Simulation summary

formula  symmetry  functional  estimated energy of Ce³⁺'s 5d-4f emission [eV]
SrLa2Y2Al2SiO12  I41/acd  an estimate of Ce³⁺'s light (r²SCAN+U ΔSCF and a learned potential's force constants, scaled to measurement)  2.19
Li8Ca5MgSi4N12  C2/m, no. 12  an estimate of Ce³⁺'s light (PBEsol ΔSCF and a learned potential's force constants, scaled to measurement)  2.19
calcium thioaluminate  Fddd, no. 70  an estimate of Ce³⁺'s light (PBEsol ΔSCF and a learned potential's force constants, scaled to measurement)  2.85